Calculated properties

chalcostibite CuSbS2 (space group Pnma) was studied in r2SCAN+rVV10, where its lattice parameter along the a axis equals 6.045 angstrom, its lattice constant b equals 3.772 angstrom and its unit-cell parameter c equals 14.409 angstrom. In the lab, it shows a = 6.021, b = 3.802, c = 14.501 Å (orthorhombic chalcostibite, powder XRD, on the paper's own axes).
orthorhombic Y2Pd3Pt3 intermetallic (space group Pmmm, #47) was studied in DFT (r2SCAN), where its Y-4d N(EF) per eV per Y atom equals 0.33, its Pd-4d N(EF) per eV per Pd atom equals 0.40 and its Pt-5d N(EF) per eV per Pt atom equals 0.56.
Al2AgCu5 (space group P4/mmm) was studied in EAM (force field), where its cell volume per atom equals 14.0 A^3/atom.
Within M06-SX, tetragonal FeGeK2Te4 (space group I-42m, #121) (under uniaxial strain of -1% in the [001] direction) is found to have a magnetic moment per atom of 0.50 Bohr magnetons per atom.
Within DFT (r2SCAN), monoclinic Hf4AuSi4 (hafnium gold silicide) (space group C2/m, #12) is found to have a plasma energy of 3.19 eV, a root mean square (RMS) electron velocity on the Fermi surface of 4.29 ×10⁵ m/s, a ρ0λ product of 22.8 ×10⁻¹⁶ Ω m², a smallest principal plasma frequency of 3.03 eV, a largest principal value of ωp of 3.40 eV and an electrical resistivity times electron mean free path (ρ·λ) for transport along the best axis of 20.9 ×10⁻¹⁶ Ω m².
Within DFT (r2SCAN), monoclinic FNbO2 (space group Cc, #9) is found to have a shortest Nb–O bond length of 1.83 angstrom and a shortest Nb–F bond length of 2.10 angstrom.
Within r2SCAN+rVV10, orthorhombic ordered MgTe0.5S0.5 (space group Pna21, #33) is found to have a shear modulus G of 16 GPa and a Young's modulus of 43 GPa.
monoclinic C10H10N2O2 (space group P21/c, #14) was studied in r2SCAN+rVV10, where its shortest H–O bond length equals 1.00 angstrom, its shortest C–H bond length equals 1.08 angstrom, its shortest C–N bond length equals 1.33 angstrom and its shortest C–O bond length equals 1.36 angstrom.